## ordered Mg0.25Cd0.75S (space group P-4m2)
DFT-r2SCAN results
volume per atom: 25 Å³ per atom

## Hf3Co4Ge2Si2 (space group Immm)
DFT-r2SCAN results
volume per atom: 14 Å³ per atom

## Y2GaSi2 (space group C2/m)
DFT (LDA) results
volume per atom: 19 Å³ per atom

## SiC (space group Cm)
GFN1-xTB (tight binding) results
remark: doubtful: it relaxed to a cell whose proportions differ from the given one's by over 8%
volume per atom: 11 Å³ per atom
expt.: SiC (R3m): volume = 10.36 Å³/atom (diffraction)

## Na4Y3AsS8 (space group R-3m)
DFT-r2SCAN results
volume per atom: 22 Å³ per atom

## AgCuZnSiSe4 (space group I-4)
DFT-HSE06 results
volume per atom: 23 Å³ per atom

## Co4PdGa5 (space group P4/mmm)
DFT-r2SCAN results
volume per atom: 12 Å³ per atom

## Y2ScRh3Ni3In3 (space group Imm2), +0.5% (010) biaxial strain
DFT-HSE06 results
volume per atom: 17 Å³ per atom

## Pt2Cu2AsPS4 (space group Cm)
r2SCAN+SOC results
volume per atom: 17 Å³ per atom

## Fe5Sn (space group P-3m1), -1.5% biaxial strain in the (0001) plane
DFT-r2SCAN results
volume per atom: 13 Å³ per atom

## K4SrSi3O9 (space group Ama2)
DFT-r2SCAN results
volume per atom: 15 Å³ per atom

## ordered AgBTe0.5SSe0.5 (space group C2)
DFT-PBEsol results
volume per atom: 18 Å³ per atom

## Rb2CdThSe4 (space group P2/m)
r2SCAN+rVV10 results
volume per atom: 31 Å³ per atom

## Ba3FeSn2O9 (space group P-3m1), +1.6% uniaxial strain along [11-20]
DFT-r2SCAN results
volume per atom: 14 Å³ per atom

## Ba2AuZn2Sb3 (space group P6_3/mmc), at 0.5 GPa
CHGNet 0.3.0 (machine-learned potential) results
volume per atom: 31 Å³ per atom

## BaZnOTe (space group Cmcm)
DFT-r2SCAN results
volume per atom: 24 Å³ per atom

## Cs4AuH3 (space group Pmmm)
DFT-PBEsol results
volume per atom: 35 Å³ per atom

## Ca2Cr2N3 (space group C2/m)
DFT-r2SCAN results
volume per atom: 13 Å³ per atom

## AgAlSe2 (space group P4_2/m)
DFT-PBEsol results
volume per atom: 28 Å³ per atom
expt.: AgAlSe2 (I-42d): volume = 23.83 Å³/atom (diffraction)

## Tb5O4(SeO3)2Cl3 (space group C2/m)
DFT-r2SCAN results
volume per atom: 16 Å³ per atom

## TaAt4 (space group C2/m)
r2SCAN+rVV10 results
volume per atom: 39 Å³ per atom

## Ti4MnGa3 (space group Pmm2)
DFT-r2SCAN results
volume per atom: 16 Å³ per atom

## ordered Na2Se0.75S0.25 (space group Pm-3m)
TPSS results
volume per atom: 26 Å³ per atom

## Y2Au2Sn3 (space group Cmcm)
DFT-r2SCAN results
volume per atom: 24 Å³ per atom

## CsBrF2 (space group Pnnm), at 6 GPa
DFT-PBEsol results
volume per atom: 20 Å³ per atom

## V3NiPt (space group Cmcm)
DFT-PBEsol results
volume per atom: 13 Å³ per atom

## Mg3IrGa3Ge2 (space group P-62m)
DFT-r2SCAN results
volume per atom: 18 Å³ per atom

## SnPtS4 (space group P-4m2), +1% uniaxial strain along [001]
DFT-PBEsol results
volume per atom: 22 Å³ per atom

## Au2CdSiTe4 (space group I-42m)
DFT-r2SCAN results
volume per atom: 31 Å³ per atom

## W3Te2Se4 (space group P3m1)
r2SCAN+rVV10 results
volume per atom: 23 Å³ per atom

## C15H19ClO3 (space group P-1)
r2SCAN+rVV10 results
volume per atom: 9 Å³ per atom

## SnGeOF2 (space group C2/m)
r2SCAN+rVV10 results
volume per atom: 17 Å³ per atom